Simulation summary

Sc3Zr3CuTe2 (space group P-62m) by r2SCAN => minimum Sc–Cu interatomic distance 2.63 Å, minimum Zr–Te interatomic distance 2.99 Å
NaGdI4 (space group P2/m) by an estimate of Ce³⁺'s light (PBEsol ΔSCF and a learned potential's force constants) => estimated Ce³⁺ Stokes shift 0.21 eV, est. emission FWHM per band (Ce³⁺ doublet, 300 K) 177 meV
LaFeF6 (space group Fm-3m) by r2SCAN+U and HSE06 (remark: has imaginary modes) => ε(0) 7.2
RbHfTiN3 (space group Cmcm) by r2SCAN => c-axis hole mass mh,c 0.60 m₀, hole effective mass along [100] 0.73 m₀, hole effective mass along the b axis 0.82 m₀
monolayer SnS on Pd(100) by r2SCAN+rVV10 (remark: the sheet didn't stay whole) => work per unit area to rigidly separate the interface 2.611 J m-2, interfacial spacing 2.004 Å, contact work function 5.170 eV, sheet-induced vacuum level shift -1.141 eV
Pd4Ag2Au3 (space group C2/m) by r2SCAN => absorption cross section per particle volume (C_abs/V) for a small sphere immersed in water, 400 to 700 nm 20 μm²/μm³, absorption cross section per particle volume (C_abs/V) for a small sphere immersed in water, 700 to 1350 nm 5.3 μm²/μm³
AgSn2 (space group Fm-3m), ε_biax = +1.6% in the (111) plane by r2SCAN (remark: without LO-TO splitting) => highest-frequency Γ mode without LO–TO splitting 121 cm^-1
Nb3VMn4 (space group P4/mmm) by r2SCAN => imaginary dielectric function ε2 (interband only) at 3 eV 25, imaginary dielectric function ε2 (interband only) at 5 eV 14